{"compound": "Sc2TeS", "space_group": "#194", "method": "r2SCAN", "ħω_p [eV]": 2.16, "rms Fermi velocity ⟨v_F²⟩^(1/2) [×10⁵ m/s]": 3.56, "bulk resistivity × electron mean free path [×10⁻¹⁶ Ω m²]": 44.1, "minimum unscreened plasma frequency [eV]": 1.52, "largest intraband plasma frequency [eV]": 2.42, "resistivity–mean free path product along the best axis [×10⁻¹⁶ Ω m²]": 35.9}
{"compound": "GeTe", "space_group": "#4", "method": "MACE-MPA-0+D3(BJ) (machine-learned potential)", "remark": "doubtful: this method may have relaxed the cell to another structure than the given one", "arithmetic mean of the Voigt and Reuss shear moduli [GPa]": 13.88, "aggregate Young's modulus Y (VRH) [GPa]": 35.28, "experiment": "GeTe (R3m): shear modulus 20 GPa (resonant ultrasound spectroscopy at room temperature); GeTe (rhombohedral, R3m): Young's modulus 58.5 GPa (ceramic, 300 K, derived from ultrasonic sound velocities)"}